First-principles data

Calculations on BaScPt2Al (I-4m2) with r2SCAN yield an energy above the convex hull of 80 meV atom⁻¹, an E_coh per atom of 5.22 eV atom⁻¹, a DOS at EF of 0.69 per eV per atom, a Sommerfeld constant without mass enhancement of 8.10 mJ/(mol K²), a crystallographic density Dx of 8.83 g/cm³ and a ΔHf (incl. SOC) of -0.997 eV atom⁻¹.
With r²SCAN, harmonic, we obtain for Zr6Co2N (C2/m, no. 12) a ratio of upper to lower edge energy of the lowest-energy phonon gap with the r2SCAN meta-GGA (taken as 1 if gapless) of 1.75, a zero-point energy (ZPE) calculated with r2SCAN of 35.2 meV atom⁻¹, a S_vib(298 K, r2SCAN) of 282.6 J/(mol K) and a volumetric lattice heat capacity CV/V at 298 K from r2SCAN harmonic phonons of 2.122 MJ/(m³·K).
Calculations on Ti4Au2In5 (P2/m, no. 10) with r2SCAN yield an energy above the convex hull of 46 meV atom⁻¹, an E_coh per atom of 3.71 eV atom⁻¹, a DOS at EF of 0.44 per eV per atom, a Sommerfeld constant without mass enhancement of 11.4 mJ/(mol K²), a crystallographic density Dx of 8.95 g/cm³ and a ΔHf (incl. SOC) of -0.311 eV atom⁻¹.
Calculations on Ba2CuIn3 (Cm) with r2SCAN yield an energy above the convex hull of 88 meV atom⁻¹, an E_coh per atom of 2.96 eV atom⁻¹, a DOS at EF of 0.69 per eV per atom, a Sommerfeld constant without mass enhancement of 9.78 mJ/(mol K²) and a crystallographic density Dx of 6.26 g/cm³.
Calculations on Y2O2(SO4) (C2/c, no. 15) with r2SCAN yield a S_vib(50 K) of 9.0 J/(mol K), a S_vib(100 K) of 37.8 J/(mol K), a S_vib(200 K) of 103.5 J/(mol K), a S_vib(298 K) of 159.3 J/(mol K), a S_vib(600 K) of 284.4 J/(mol K) and a S_vib(1000 K) of 390.6 J/(mol K).
With r2SCAN, we obtain for ordered Hg0.5Zn0.5S (I-42d, no. 122) a S_vib(50 K) of 14.4 J/(mol K), a S_vib(100 K) of 30.2 J/(mol K), a S_vib(200 K) of 55.4 J/(mol K), a S_vib(298 K) of 73.0 J/(mol K), a S_vib(600 K) of 106.4 J/(mol K) and a S_vib(1000 K) of 131.6 J/(mol K).
With r²SCAN+rVV10, we obtain for ScZrTe4 (P2/m, no. 10) an energy above the convex hull of 62 meV atom⁻¹, an E_coh per atom of 4.45 eV atom⁻¹, a DOS at EF of 0.36 per eV per atom, a Sommerfeld constant without mass enhancement of 5.04 mJ/(mol K²), a crystallographic density Dx of 5.86 g/cm³ and a ΔHf (incl. SOC) of -1.085 eV atom⁻¹.
With r2SCAN, we obtain for Zr2Ni3Si4 (Cmce, no. 64) an energy above the convex hull of 9 meV atom⁻¹, an E_coh per atom of 5.70 eV atom⁻¹, a DOS at EF of 0.35 per eV per atom, a Sommerfeld constant without mass enhancement of 7.29 mJ/(mol K²) and a crystallographic density Dx of 6.42 g/cm³.
Calculations on Zr6O2N (Pnnm, no. 58) with r2SCAN yield an energy above the convex hull of 20 meV atom⁻¹, an E_coh per atom of 6.72 eV atom⁻¹, a DOS at EF of 0.50 per eV per atom, a Sommerfeld constant without mass enhancement of 10.62 mJ/(mol K²) and a crystallographic density Dx of 6.84 g/cm³.
Calculations on Sr3Ga2N4 (Pnna, no. 52) with r2SCAN yield a S_vib(50 K) of 20.7 J/(mol K), a S_vib(100 K) of 68.4 J/(mol K), a S_vib(200 K) of 157.5 J/(mol K), a S_vib(298 K) of 225.9 J/(mol K), a S_vib(600 K) of 368.1 J/(mol K) and a S_vib(1000 K) of 478.8 J/(mol K).
With r2SCAN, we obtain for La3Ni3Sb4 (I-43d, no. 220) an energy above the convex hull of 77 meV atom⁻¹, an E_coh per atom of 4.50 eV atom⁻¹, a DOS at EF of 0.95 per eV per atom, a Sommerfeld constant without mass enhancement of 22.4 mJ/(mol K²), a crystallographic density Dx of 7.69 g/cm³ and a ΔHf (incl. SOC) of -0.910 eV atom⁻¹.
With r2SCAN, we obtain for BaZn3 (P63/mmc, no. 194) an energy above the convex hull of 59 meV atom⁻¹, an E_coh per atom of 1.80 eV atom⁻¹, a DOS at EF of 0.46 per eV per atom, a Sommerfeld constant without mass enhancement of 4.36 mJ/(mol K²) and a crystallographic density Dx of 5.39 g/cm³.
With r2SCAN, we obtain for Ti3Pd2In2 (R-3m) an energy above the convex hull of 16 meV atom⁻¹, an E_coh per atom of 4.31 eV atom⁻¹, a DOS at EF of 0.41 per eV per atom, a Sommerfeld constant without mass enhancement of 6.86 mJ/(mol K²) and a crystallographic density Dx of 7.94 g/cm³.
With r²SCAN+rVV10, we obtain for ZnMnTe2 (P-4m2, no. 115) a molar heat capacity at constant volume at 50 K of 42.4 J/(mol K), a molar heat capacity at constant volume at 100 K of 73.6 J/(mol K), a molar heat capacity at constant volume at 200 K of 91.6 J/(mol K), a molar heat capacity at constant volume at 298 K of 96.0 J/(mol K), a molar heat capacity at constant volume at 600 K of 98.8 J/(mol K) and a molar heat capacity at constant volume at 1000 K of 99.6 J/(mol K).
Calculations on Ni3AgSn2Sb (Cm, no. 8) with PBEsol+DMFT yield a Sommerfeld parameter γ of 9.219 mJ/(mol K²).
With r2SCAN, we obtain for La5Mg4In4 (I4/m, no. 87) an energy above the convex hull of 61 meV atom⁻¹, an E_coh per atom of 3.22 eV atom⁻¹, a DOS at EF of 0.62 per eV per atom, a Sommerfeld constant without mass enhancement of 19.1 mJ/(mol K²) and a crystallographic density Dx of 5.35 g/cm³.
With PBEsol+DMFT, we obtain for V2CrRh5 (Amm2, no. 38) (Amm2 ordering, 50% unlike pairs) a Sommerfeld parameter γ of 29.600 mJ/(mol K²).
Calculations on Ca2Pd4AuSb3 (P-4m2) with r2SCAN yield an energy above the convex hull of 49 meV atom⁻¹, an E_coh per atom of 3.88 eV atom⁻¹, a DOS at EF of 0.50 per eV per atom, a Sommerfeld constant without mass enhancement of 11.7 mJ/(mol K²), a crystallographic density Dx of 8.14 g/cm³ and a ΔHf (incl. SOC) of -0.711 eV atom⁻¹.
Experiment gives FeSi (P213) at ambient pressure a linear thermal expansion coefficient of 15.7 10⁻⁶/K (polycrystal, 273 K, dilatometry), a heat capacity of 11.4 cal/(mol K) (298 K) and a standard entropy of 11 cal/(mol K) (298 K). With PBEsol, we obtain for FeSi (Pm-3m, no. 221) (at 3 GPa) an average linear CTE at 300 K of 8.466 10⁻⁶/K, a Grüneisen coefficient at a temperature of 300 K of 2.024, a constant-pressure heat capacity at 300 K of 42.48 J/(mol K) and an entropy S at T = 298.15 K of 37.86 J/(mol K).
Calculations on Ca2VO3 (P-3m1, no. 164) with harmonic phonons (r²SCAN, with PBEsol+U's Born charges) yield a constant-volume heat capacity at 298 K (r2SCAN, harmonic approximation) of 121.8 J/(mol K).
Calculations on K3U2TiS6 (C2/m, no. 12) with r2SCAN yield an energy above the convex hull of 34 meV atom⁻¹, an E_coh per atom of 4.72 eV atom⁻¹, a DOS at EF of 0.26 per eV per atom, a Sommerfeld constant without mass enhancement of 7.2 mJ/(mol K²), a crystallographic density Dx of 4.58 g/cm³ and a ΔHf (incl. SOC) of -1.720 eV atom⁻¹.
Calculations on Y6Te2Se (C2/m, no. 12) with r²SCAN+rVV10 yield an energy above the convex hull of 34 meV atom⁻¹, an E_coh per atom of 4.90 eV atom⁻¹, a DOS at EF of 0.55 per eV per atom, a Sommerfeld constant without mass enhancement of 11.70 mJ/(mol K²), a crystallographic density Dx of 5.73 g/cm³ and a ΔHf (incl. SOC) of -1.143 eV atom⁻¹.
With PBEsol+DMFT, we obtain for MnB4 (Immm, no. 71) (under biaxial strain of +2.4% in the (100) plane, other dimensions fixed) a Sommerfeld parameter γ of 9.720 mJ/(mol K²).
With r2SCAN, we obtain for Zr5Cu3 (P4/mmm, no. 123) an energy above the convex hull of 21 meV atom⁻¹, an E_coh per atom of 5.13 eV atom⁻¹, a DOS at EF of 0.60 per eV per atom, a Sommerfeld constant without mass enhancement of 11.36 mJ/(mol K²) and a crystallographic density Dx of 7.13 g/cm³.
Calculations on RuPt2Zn (I-4m2, no. 119) with PBEsol+DMFT yield a Sommerfeld parameter γ of 10.244 mJ/(mol K²).
With r²SCAN+rVV10, we obtain for SrCaSb (I4/mmm, no. 139) a molar heat capacity at constant volume at 50 K of 34.8 J/(mol K), a molar heat capacity at constant volume at 100 K of 58.8 J/(mol K), a molar heat capacity at constant volume at 200 K of 70.2 J/(mol K), a molar heat capacity at constant volume at 298 K of 72.6 J/(mol K), a molar heat capacity at constant volume at 600 K of 74.4 J/(mol K) and a molar heat capacity at constant volume at 1000 K of 74.7 J/(mol K).
Calculations on antiperovskite FeCo3N with r2SCAN yield an energy above the convex hull of 84 meV atom⁻¹, an E_coh per atom of 4.73 eV atom⁻¹, a DOS at EF of 0.65 per eV per atom, a Sommerfeld constant without mass enhancement of 7.65 mJ/(mol K²) and a crystallographic density Dx of 7.98 g/cm³.
With r2SCAN, we obtain for Au5Zn4In (P4/mmm, no. 123) an energy above the convex hull of 45 meV atom⁻¹, an E_coh per atom of 2.74 eV atom⁻¹, a DOS at EF of 0.23 per eV per atom, a Sommerfeld constant without mass enhancement of 5.5 mJ/(mol K²), a crystallographic density Dx of 13.68 g/cm³ and a ΔHf (incl. SOC) of -0.200 eV atom⁻¹.
Calculations on Ca2EuP2 (P-3m1, no. 164) with r²SCAN+rVV10 yield an energy above the convex hull of 25 meV atom⁻¹, an E_coh per atom of 4.12 eV atom⁻¹, a DOS at EF of 0.11 per eV per atom, a Sommerfeld constant without mass enhancement of 1.30 mJ/(mol K²) and a crystallographic density Dx of 3.59 g/cm³.
With PBEsol+DMFT, we obtain for Co2AuSn2 (P3m1) (at 3 GPa) a Sommerfeld parameter γ of 20.695 mJ/(mol K²).
Calculations on Ti6WCo5 (Immm) with PBEsol+DMFT yield a Sommerfeld parameter γ of 40.91 mJ/(mol K²).
With r2SCAN, we obtain for CaY3Ru (C2/m, no. 12) an energy above the convex hull of 78 meV atom⁻¹, an E_coh per atom of 4.31 eV atom⁻¹, a DOS at EF of 0.72 per eV per atom, a Sommerfeld constant without mass enhancement of 8.45 mJ/(mol K²) and a crystallographic density Dx of 4.46 g/cm³.